## tetragonal IrV
r2SCAN results
vanadium 3d occupation number per atom: 3.8
normalized first moment of the occupied V 3d projected density of states about E_F: -2.22 eV
iridium 5d occupation number per atom: 7.9
normalized first moment of the occupied Ir 5d projected density of states about E_F: -3.56 eV

## NiBiO3 [Imma, no. 74]
SevenNet-l3i5 (machine-learned potential) results
remark: doubtful: it relaxed to a cell whose proportions differ from the given one's by over 8%
G_VRH: 22.82 GPa
Young's modulus (Voigt–Reuss–Hill average): 61.31 GPa
structural energy difference relative to the R-3c form: -11.87 meV per atom
Hill-averaged Poisson ratio: 0.344
longitudinal sound speed in the polycrystalline material: 3.335 km s⁻¹
transverse wave speed c_T in a polycrystalline solid: 1.628 km s⁻¹

## Rb2U2Se5 [Cmce]
r²SCAN+rVV10 results
mean atomic volume: 29.1 A^3/atom

## YbRbBr3 [Pm-3m, no. 221]
PBEsol results
mean clamped-ion dielectric constant: 3.080
long-wavelength index of refraction (isotropic average): 1.755
n_e − n_o: 0.000

## C3H6N8 [P-1, no. 2]
r²SCAN+rVV10 shifted to the HSE06 gap results
long-wavelength refractive index: 1.80
high-frequency dielectric constant: 3.23
n(589 nm): 1.83
Δn (long-wavelength limit): 0.427
optical birefringence at 589 nm: 0.462
ν_d: 33

## Cs2NaYI6 [P21/c]
HSE06 results
calculated minimum direct energy gap: 4.37 eV
lab value: optical gap 3.65 eV (powder, diffuse reflectance)

## Bi3GaS6 [Cmc21], Bi vacancy, site 8b at 0.19 0.4 0.07
HSE06 results
remark: further charges may be stable
charge-state transition level (3+/+) referenced to the VBM: 0.78 eV
charge-state transition level (3+/+) under the CBM: 1.36 eV
charge-state transition level (+/3−) referenced to the VBM: 1.23 eV
charge-state transition level (+/3−) under the CBM: 0.91 eV

## Al4NiLa [Pmma, no. 51]
r2SCAN results
reflectance at a wavelength of 450 nm: 59 %
reflectance at a wavelength of 550 nm: 62 %
reflectance at a wavelength of 633 nm: 60 %
reflectance at a wavelength of 650 nm: 60 %

## diamond cubic Si
HSEsol results
elastic constant C33: 171 GPa
elastic constant C44: 81.2 GPa
elastic constant C66: 81.2 GPa
lab value: C33 166.1 GPa (single crystal, sample axes, axes 1 and 2 not cube axes, laser ultrasonics group velocity), C44 79.6 GPa (diamond, single crystal, pure)

## monoclinic HfO2 [P21/c, no. 14], Cu interstitial defect complexed with an Y-on-Hf substitution
HSE06 results
remark: the host may rearrange around Y_Hf(+1)
E_bind for Fermi level at the host's own trapped hole's level (energy released on pairing): 0.39 eV

## SnCu4GeS6 [Cm, no. 8], (100)-plane biaxial strain: +2%
HSEsol results
calculated E_g: 0.48 eV

## ZrS2 (0001) contacted by YAg (111)
r²SCAN+rVV10 with HSE06 band edges results
remark: this method failed a lab check: a barrier's change between two metals on one substrate
n-type Schottky barrier height: 0.26 eV
p-type Schottky barrier height: 1.42 eV

## MnNiF6 [R-3, no. 148]
r²SCAN+U results
mean atomic volume: 11.5 A^3/atom

## Fe2La5Te2 [Cmce, no. 64]
r²SCAN+rVV10 results
maximum sphere-projected spin moment: 2.73 μ_B
energy of the most stable non-altermagnetic spin configuration with respect to the most stable altermagnetic one: -60 meV per magnetic atom

## InLa2Si2 [Pbam, no. 55]
r2SCAN results
C44: 64.0 GPa
C55: 50.0 GPa
C66: 35.9 GPa

## V5Ru4Ir [P4/mmm]
r2SCAN results
net spin magnetisation including spin-orbit coupling: 2.00 μB per formula unit